Calculated properties

Within r2SCAN+rVV10, a-Ti0.92Pb0.08O1.92 (remark: a learned potential made the glass) is found to have a harmonic lattice specific heat CV at 500 K of 0.709 J g⁻¹ K⁻¹ and a harmonic lattice specific heat CV at 600 K of 0.735 J g⁻¹ K⁻¹.
Within MACE-MPA-0 (machine-learned potential), TiZnGa2 (space group #123) is found to have an E_f of -0.39 eV/atom.
YbNiIn2 (space group Cmcm) was studied in r²SCAN, where its reflectance (λ = 450 nm) equals 51 %, its reflectance (λ = 550 nm) equals 54 %, its reflectance (λ = 633 nm) equals 49 % and its reflectance (λ = 650 nm) equals 49 %.
InBPAs (space group #156) was studied in r2SCAN+D3(BJ), where its theoretical band gap equals 0.19 eV.
Ga vacancy (V_Ga) diffusion in gallium mononitride (-3 charge state) was studied in HSE (remark: not checked against measurements), where its hopping barrier ΔEm for the second-shortest site-to-site jump (3.18 Å) equals 2.12 eV.
Within r2SCAN+rVV10, SC16 gallium monoarsenide (space group #205) is found to have a bulk modulus K of 71 GPa. In experiments on GaAs (F-43m), the bulk modulus is 76 GPa (polycrystal, 298 K).
Ga2SbP (space group #122) was studied in HSE06+D3, where its magnetic moment per atom equals 0.00 μ_B/atom.
Within r²SCAN, the (100) surface of Ru5Ir4 (space group I4/mmm) is found to have an E_surf of 3.17 J/m^2.
Heusler Co2TiSi was studied in r²SCAN, where its root-mean-square displacement of Co along one axis at 298 K equals 0.062 Å, its root-mean-square displacement of Ti along one axis at 298 K equals 0.056 Å and its root-mean-square displacement of Si along one axis at 298 K equals 0.062 Å.
NaHgPS4 (space group #82) was studied in r2SCAN+rVV10, where its shortest P–S distance equals 2.05 Å, its shortest Hg–S distance equals 2.55 Å and its shortest Na–S distance equals 2.70 Å.
a-S0.5Ge0.3Se0.2 was studied in r2SCAN+rVV10 (remark: a learned potential made the glass), where its harmonic lattice specific heat CV at 100 K equals 0.252 J g⁻¹ K⁻¹, its harmonic lattice specific heat CV at 150 K equals 0.326 J g⁻¹ K⁻¹, its harmonic lattice specific heat CV at 200 K equals 0.372 J g⁻¹ K⁻¹, its harmonic lattice specific heat CV at 250 K equals 0.399 J g⁻¹ K⁻¹, its harmonic lattice specific heat CV at 300 K equals 0.417 J g⁻¹ K⁻¹ and its harmonic lattice specific heat CV at 400 K equals 0.436 J g⁻¹ K⁻¹.
CuAsO3 (space group #148) was studied in r²SCAN, where its mean net atomic charge of Cu from Bader analysis equals 0.84 e, its mean net atomic charge of As from Bader analysis equals 2.72 e and its mean net atomic charge of O from Bader analysis equals -1.18 e.
Within r2SCAN with HSE06 band edges, interstitial O (O_i) in Ruddlesden–Popper Ba3Sn2O7 (at the defect's most favorable μ limit) (remark: further charges may be stable) is found to have a defect formation energy E^f for a mid-gap Fermi level of 2.03 eV.
Cd4Te3S (space group #25) was studied in HSE, where its clamped-ion dielectric permittivity ε(∞) equals 6.69, its refractive index equals 2.59, its birefringence δ equals 0.019, its below-gap reflectance equals 0.196 and its electronic polarisability equals 39.9 Å³ per formula unit.
Within vdW-DF, La2NiSn (space group #160) is found to have a V/N of 28.0 Å3/atom.
Bi2Ge3Se6 (space group R3m) was studied in r2SCAN+rVV10 (remark: may be too low, without LO-TO splitting), where its phonon cutoff frequency equals 227 cm^-1.
Within r²SCAN, AuAl2 on Si(110) is found to have a specific interface energy γi of 1.18 J/m^2.
wurtzite zinc monosulfide was studied in r2SCANh, where its C33 equals 153 GPa, its C44 equals 29.9 GPa and its C66 equals 34.7 GPa. In experiments on ZnS (P63mc), the C33 is 140 GPa (single crystal, ultrasonic), the C44 is 28.6 GPa and the C66 is 32.4 GPa.
TiBiSb (space group #69) was studied in r²SCAN, where its unsigned quadrupole coupling constant (QCC) of Bi equals 507 MHz, its frequency of the uppermost Bi NQR line equals 84.5 MHz, its Vzz(Sb) equals -19.6 ×10²¹ V/m², its (Vxx − Vyy)/Vzz at the Sb site equals 0.82, its unsigned quadrupole coupling constant (QCC) of Sb equals 257 MHz and its frequency of the uppermost Sb NQR line equals 70.0 MHz.
Within r²SCAN, a neutral missing O atom (V_O) in alpha-quartz-type gallium(III) arsenate (O-rich growth conditions, 6c site at fractional coordinates (0.1, 0.7, 0.79)) is found to have an E_f of 2.86 eV.
KNa3TcO5 (space group #12) was studied in r²SCAN, where its conduction-band effective mass along a equals 3.5 m0 and its electron mass parallel to the b-axis equals 8.0 m0.
Within GGA-PBEsol, Pd4Cu3Ga (space group #65) (Cmmm ordered phase, 42% dissimilar pairs) is found to have a DOS near EF (about ±0.4 eV) of 0.266 states/eV per atom and an energy relative to the I4/mmm ordering of 5.828 meV atom⁻¹.
ZrCr2 (space group #63) was studied in r²SCAN, where its bulk modulus K equals 85 GPa. Measurements on ZrCr2 (C15, Fd-3m) find a bulk modulus of 162 GPa.
Within GGA-PBEsol, RaMoF6 (space group #166) is found to have a largest local magnetic moment (spin contribution) of 1.674 μ_B.